Computed values

monoclinic silicon(IV) fluoride (space group C2/c), biaxial ε∥ = +2%, (001) plane by HSE06+D3 -> volume 15.5 Å³/atom [expt.: unstrained SiF4 (I-43m): volume = 15.83 Å³/atom (diffraction)]
orthorhombic MgScInS4 (space group Imma) by r²SCAN -> mean Bader charge (Mg) 1.71 e, mean Bader charge (Sc) 1.91 e, mean Bader charge (In) 1.41 e, mean Bader charge (S) -1.25 e